Simulation summary

Calculations on TiMo2B4 (Immm) with PET-OMAD-S (machine-learned potential) yield a frequency of the lowest Γ-point optical mode (negative values denote imaginary frequencies) of 178.2 cm⁻¹.
Calculations on tetragonal Ru3Al2Sn (No. 123) with r2SCAN yield an absorption cross section per particle volume (C_abs/V) for a small sphere immersed in water, 400 to 700 nm of 14 μm²/μm³ and an absorption cross section per particle volume (C_abs/V) for a small sphere immersed in water, 700 to 1350 nm of 14 μm²/μm³.
With r2SCAN, we obtain for tetragonal TiMnRh6 (No. 123) a net spin moment of 0.00 μ_B/atom.
Calculations on monoclinic Cu2MgSiSe3S (No. 8) (for T = 600 K) with r2SCAN yield a percentage ratio of third-order to harmonic forces under classical thermal sampling of 29, a percentage share of four-phonon interactions in the scattering of heat-conducting phonons of 23 and a coherences' conductivity κ_C as a percentage of total lattice thermal conductivity of 8.
With r²SCAN+rVV10, we obtain for Zr2I3Cl3 (Amm2) a VB1–VB2 splitting of 2.41 eV.
Calculations on Cs8Ir3O8 (C2/m) with r²SCAN+rVV10 yield a density of states at the Fermi energy including spin-orbit interaction of 0.57 per eV per atom.
With r²SCAN+rVV10, we obtain for monoclinic KLaSiS4 (No. 4) (for T = 300 K) a lattice thermal conductivity of 0.77 W m⁻¹ K⁻¹, a monoisotopic lattice thermal conductivity of 0.79 W m⁻¹ K⁻¹, a lattice thermal conductivity at a grain size of 100 nm of 0.66 W m⁻¹ K⁻¹, a thermal diffusivity of the lattice of 0.53 mm²/s, a volumetric heat capacity at constant volume of 1.45 MJ/(m³ K) and an anharmonic linewidth/frequency (heat-capacity-weighted, %) of 3.9.
Calculations on Ba4TeS3 (Cmmm) with r²SCAN+rVV10 yield a Bader volume averaged over Ba sites of 28.4 Å3, a Bader volume averaged over Te sites of 50.3 Å3 and a Bader volume averaged over S sites of 39.2 Å3.
With r²SCAN+rVV10, we obtain for trigonal WMo2Se4S2 (No. 156) a Bader volume averaged over W sites of 13.2 Å3, a Bader volume averaged over Mo sites of 13.6 Å3, a Bader volume averaged over Se sites of 24.2 Å3 and a Bader volume averaged over S sites of 23.0 Å3.
Calculations on the O 1s core level of Pt2Sc2O7 (Fd-3m) with HSE06 yield a binding energy relative to the valence band maximum of 527.39 eV.
Calculations on tetragonal Mg2Ru2P (100) (No. 127) (6.0-Å-thick slab) with LDA yield a work function of 3.94 eV.
Calculations on rhombohedral InSe(0001) covered by rhombohedral RbDyO2(0001) with r²SCAN+rVV10 with HSE06 band edges (remark: 4f levels left out) yield a valence band step from InSe to RbDyO2 of 0.778 eV and a conduction band step from InSe to RbDyO2 of 4.69 eV.
With r²SCAN+rVV10, we obtain for GeTe (P3m1) an EFG tensor eigenvalue V_zz for Ge of -4.52 ×10²¹ V/m², a Ge-site field-gradient asymmetry parameter of 0.00, a Ge quadrupolar coupling magnitude of 21.4 MHz, a highest nuclear quadrupole resonance frequency of germanium of 3.57 MHz, an EFG tensor eigenvalue V_zz for Te of -8.02 ×10²¹ V/m² and a Te-site field-gradient asymmetry parameter of 0.00.
With HSE06+SOC, we obtain for conduction electrons in triclinic ZnIn2Se3S (No. 1) a 300 K Seebeck coefficient when doped to 1e+18 carriers per cubic centimeter of -269 μV/K, a 300 K Seebeck coefficient when doped to 1e+19 carriers per cubic centimeter of -104 μV/K and a 300 K Seebeck coefficient when doped to 1e+20 carriers per cubic centimeter of -28 μV/K.
Calculations on O-site F in celestine (SrSO4) (multiplicity 4, Wyckoff letter c, fractional position 0.2, 0.25, 0.54) with r²SCAN with HSE06 band edges yield a no. of unpaired electrons for defect charge +1 of 0.00, a no. of unpaired electrons for defect charge 0 of 1 and a no. of unpaired electrons for defect charge -1 of 0.00.
Calculations on cubic In7RhGeO8 (No. 216) with r²SCAN+SOC (remark: The undoped crystal's own electrons and holes change the coefficient by 10 μV/K or more up to 10¹⁹ per cm³ at 900 K, and the second set's often at heavier doping and lower temperature too. Those values hang on the gap, and on giving electrons and holes the same relaxation time. r2SCAN usually makes a gap too narrow. HSE06 gives these bands a gap of 1.66 eV; The holes are so heavy that they may hop rather than move in bands, which the calculation assumes) yield an intrinsic thermopower at 900 K of -498 μV/K.
Calculations on monoclinic Na3Ca2OsO6 (No. 12) with r²SCAN shifted to the HSE06 gap yield an optical absorption edge at 1 μm⁻¹ (direct transitions only) of 3.09 eV, a theoretical absorption onset relative to the band gap of 0.15 eV, an optical absorption edge at 10 μm⁻¹ (direct transitions only) of 3.18 eV, an absorption coefficient at 589 nm from direct transitions of 0.00 per μm and a theoretical maximum power conversion efficiency of a 0.5 μm thick solar cell from direct absorption of 2.3 %.
With r2SCAN, we obtain for R-Nb2O5 (ε = -3% along [001], all other strain components zero) an average nearest-neighbor distance of 1.861 Å, a shortest Nb–X distance (X in the first shell) of 1.793 Å and a longest Nb bond length in the first coordination shell of 2.198 Å.
With PBEsol, we obtain for a film, in (110) orientation, of Ni4Zn (~12 Å thick ({210} of the parent cubic lattice), outermost Ni replaced by Cu) an average nearest-neighbor distance of 2.440 Å, a vertical height h between the lowest and highest atoms of 10.89 Å and a shortest interatomic distance between a substituted site and the remainder of the film of 2.435 Å.
With r²SCAN+U+rVV10, we obtain for monoclinic KSrTiBr6 (No. 9) an energy above hull (E_hull) of 37 meV/atom and a calculated density of 3.93 g/cm³.
With SevenNet-l3i5 (machine-learned potential), we obtain for trigonal ZnLaPt2Al2 (No. 164) a frequency of the lowest Γ-point optical mode (negative values denote imaginary frequencies) of 61.80 cm⁻¹.
Calculations on tetragonal ScHf2AuN (No. 123) with r2SCAN yield a wavelength of the dip in R(λ) of 660 nm and a R at the reflectance dip of 45 %.
With r²SCAN+rVV10, we obtain for monolayer PtTe2 on RuO2(110) a work of adhesion W_adh for rigid separation of 0.769 J/m^2, an interlayer distance of 1.971 Å, a WF of the contact of 5.480 eV and a shift of the vacuum level caused by the 2D overlayer of -0.821 eV.
Calculations on monoclinic Ce2C2Cl (No. 15) with r2SCAN (remark: One compound that might be among its lowest competing phases, Ce18C18Cl11 (from the Materials Project, space group P-1, with 47 atoms in its primitive cell), went uncalculated, so the energy above the hull may be too low) yield an energy above hull (E_hull) of 0.0 meV/atom.